{"formula": "K2UCu3S5 (Cmcm, Z = 4, 153 K, diffraction)", "source": "lab-measured", "unit cell volume": "951.8 Å³, or 21.63 Å³ per atom"}
{"formula": "BaBe2BO3F3 (P63, 60 atoms per cell, 153 K, diffraction)", "source": "lab-measured", "unit cell volume": "705 Å³, or 11.75 Å³ per atom"}